Pb2STe (Fddd), I41/amd order; HSE; volume: 31 Å³ per atom
I4/mmm Ca4As2O(001) on P63mc AlN(10-10); r2SCAN+rVV10; work of separation W_sep: 1.11 J m-2; minimum interfacial distance: 2.32 angstrom; interface dipole potential: -0.85 eV
zinc germanate (Zn2GeO4) (R-3); GGA-PBEsol (remark: without LO-TO splitting); maximum zone-center phonon frequency (no LO-TO splitting): 770 cm⁻¹ [experiment: highest zone-centre phonon = 802 cm⁻¹ (micro-Raman)]
amorphous Ag18Te82; r2SCAN+rVV10 (remark: a learned potential made the glass); harmonic phonon specific heat at 100 K: 0.175 kJ/(kg K); harmonic phonon specific heat at 150 K: 0.188 kJ/(kg K); harmonic phonon specific heat at 200 K: 0.194 kJ/(kg K); harmonic phonon specific heat at 250 K: 0.196 kJ/(kg K); harmonic phonon specific heat at room temperature: 0.198 kJ/(kg K); harmonic phonon specific heat at 400 K: 0.199 kJ/(kg K)
GaN0.923P0.077 (F-43m), random mixed crystal; HSE; calculated band gap with SOC: 2.07 eV
NaClO2·3H2O (P-1); r2SCAN+rVV10; absolute value of eQV_zz/h at the chlorine nucleus: 104 MHz; highest Cl NQR frequency: 54.1 MHz
Ba3Mg4Si4 (Immm); r²SCAN; ρλ product along the least favorable axis: 624 ×10⁻¹⁶ Ω m²
strontium iodide (SrI2) (P-62m); DD-RSH-CAM+SOC; calculated direct gap Eg,dir: 4.576 eV
Ba2MnS3 (Pnma); r2SCAN+rVV10 and HSE06; ε∞: 4.83; lattice contribution to the static dielectric constant: 6.10; n: 2.20; Δn: 0.038; R (below Eg): 0.140; clamped-ion polarisability: 21.6 Å³ per formula unit
ordered Ba0.5Ca0.5O (Pnma); r2SCAN shifted to the HSE06 gap; absorption threshold for vertical transitions at α = 1 μm⁻¹: 4.96 eV; calculated blueshift of the absorption onset from the bandgap: 0.69 eV; absorption threshold for vertical transitions at α = 10 μm⁻¹: 5.30 eV; direct optical absorption coefficient α at λ = 589 nm: 0.00 per μm; photovoltaic efficiency limit of a 0.5 μm film from direct optical transitions: 0.0 %
CsBi2F7 (Cmmm), uniaxial [001] strain of +1.5%; HSE06+BSE; binding energy Eb of the lowest-energy direct exciton: 0.980 eV; photon energy of the first optically allowed exciton resonance: 3.819 eV; n_BSE(589 nm): 1.896
amorphous As30Si14Ge5Se51; r2SCAN with HSE06's shift (remark: a learned potential made the glass); refractive index (1550 nm): 2.643